First-principles data

* SnSi5N8 (space group Pm, No. 6): hybrid DFT (HSE06) a 7.714 Å, b 2.980 Å, lattice parameter c 7.843 Å
* B2 PdAl: DFT (r2SCAN) a 3.059 Å [observed: a = 3.05 Å (CsCl type)]
* full-Heusler Co2FeSi: r2SCAN+D3 a 5.576 Å [observed: a = 5.64 Å (L2_1 Heusler, powder X-ray diffraction)]
* molybdenum diarsenide (space group P21, No. 4): DFT (r2SCAN) a 3.275 Å, b 5.324 Å, lattice parameter c 6.108 Å, density 7.958 g/cm³, ⟨dNN⟩ 2.466 Å, mean nearest-neighbour (NN) separation for arsenic 2.405 Å